Computed values

hybrid DFT (HSE06) run on SrBrI in C2/m finished: calculated energy band gap = 5.0 eV [measured: SrBrI (Pnma): optical gap 5.7 eV (78 K)]
r2SCAN+rVV10 run on YNbB4 in P6/mmm finished: atomic volume = 10 Å^3/atom
r2SCAN+rVV10 run on FrKAt2 in R-3m finished: shortest K–At bond length = 3.63 Å, shortest Fr–At bond length = 3.96 Å
DFT (r2SCAN) run on SrY2Si3O10 in P21/m finished: m*_DOS (electrons) = 0.49 mₑ, effective DOS N_c (T = 300 K) = 8.5e+18 cm^-3, energy separation between the two lowest conduction bands = 0.70 eV, hole mass = 5.4 mₑ, DOS effective mass m*_DOS (holes) = 6.0 mₑ, VB effective density of states at 300 K = 3.7e+20 cm^-3
WC run on Cu5SnSi in P4/mmm finished: calculated energy band gap = 0.0 eV
r2SCAN+U run on Ni3GeO5 in P21 finished: maximum local magnetic moment = 1.67 μ_B, magnetisation μ_0M = 0.23 T, energy advantage of parallel spin alignment over the best alternative arrangement = -12 meV per magnetic atom
DFT (r2SCAN) run on PdPtCuAl in Pmmm finished: Cu quadrupolar coupling constant C_Q (absolute value) = 16.5 MHz, maximum copper nuclear quadrupole resonance (NQR) frequency = 8.34 MHz, principal component of the electric field gradient at the aluminum site = 0.62 ×10²¹ V/m², aluminum electric field gradient (EFG) asymmetry parameter = 0.16, Al quadrupolar coupling constant C_Q (absolute value) = 2.20 MHz, maximum aluminum nuclear quadrupole resonance (NQR) frequency = 0.657 MHz
r2SCAN+rVV10 run on C14H12N4O5 in P-1 finished: energy above the convex hull = 441 meV atom⁻¹, energy of cohesion = 4.92 eV per atom, mass density = 1.57 g/cm3
r2SCAN+rVV10 run on C10H14CoN4O8 in P-1 finished: θ_CW = -0.98 K
DFT (r2SCAN) run on MgCrSn4 in I4/mcm finished: shortest Cr–Sn bond length = 2.93 Å, shortest Mg–Cr bond length = 2.93 Å
DFT (r2SCAN) run on Zn3Al2S6 in R3 finished: elastic stiffness C15 = -0.1 GPa
DFT-PBEsol run on WNi7 in Fm-3m finished: a-axis lattice constant = 7.059 Å, mass density = 11.23 g/cm3, average nearest-neighbor distance ⟨d_NN⟩ = 2.496 Å
PET-MAD-S 1.6 (machine-learned potential) run on TaWCN in P-6m2, neutral tantalum monovacancy, 32-atom host supercell, chemical potentials taken from the elemental phases finished: formation energy E_f = 2.9 eV
PET-OMat-S (machine-learned potential) run on Mg3Mn2HgS6 in P3m1 (remark: not the ground state) finished: atomic volume = 23 Å^3/atom
HSE06+SOC run on C2H9NO6P2 in P-1, mobile electrons finished: maximum power factor divided by relaxation time at 300 K = 3.7 ×10¹⁰ W/(m K² s), maximum power factor divided by relaxation time at 600 K = 9.5 ×10¹⁰ W/(m K² s), maximum power factor divided by relaxation time at 900 K = 15 ×10¹⁰ W/(m K² s)
DFT-PBEsol run on TaVMo(100) slab in P4/nmm, film 7.8 angstroms in thickness finished: work function φ = 4.0 eV
GAM run on RbNaSe in P4/nmm finished: lowest q = 0 optical phonon frequency ν_opt (minus sign if imaginary) = 57.58 cm-1, orientationally averaged electronic relative permittivity ε_r,∞ = 3.877, direction-averaged n(0) = 1.969, extraordinary minus ordinary refractive index = -0.003
r2SCAN+rVV10 run on Ta3NbSe2 in P4mm finished: product of resistivity and electron mean free path along the least favourable axis = 35.2 ×10⁻¹⁶ Ω m²
r2SCAN+U run on FrGdMo2O8 in P2/c finished: m*_DOS (electrons) = 3.8 mₑ, effective DOS N_c (T = 300 K) = 1.9e+20 cm^-3, separation between the lowest conduction band and the next one of the same spin = 0.09 eV, hole mass = 4.0 mₑ, DOS effective mass m*_DOS (holes) = 5.1 mₑ, VB effective density of states at 300 K = 2.9e+20 cm^-3
the study of doping limits (r2SCAN, against HSE06's band edges) run on Ga2SiTe in I-42d finished: E_F − E_V at the p-type doping limit = 0.06 eV, n-type doping limit below the CBM = 0.49 eV
DFT (r2SCAN) run on Ba2Pt7Al12 in P-6 finished: reflection dip wavelength λ_dip = 430 nm, dip reflectance = 43 %
DFT (r2SCAN) run on Ac2CdOsO8 in P-1 finished: energy above the convex hull = 29 meV atom⁻¹, energy of cohesion = 5.41 eV per atom, mass density = 8.50 g/cm3, heat of formation with spin-orbit effects included = -2.160 eV per atom
DFT (r2SCAN) run on BaSrZn2Si2 in P-3m1 finished: reflection dip wavelength λ_dip = 440 nm, dip reflectance = 33 %
DFT-PBEsol run on La2CoSn in R3m, under biaxial strain of -1.6% in the (11-20) plane finished: lowest q = 0 optical phonon frequency ν_opt (minus sign if imaginary) = 81.64 cm-1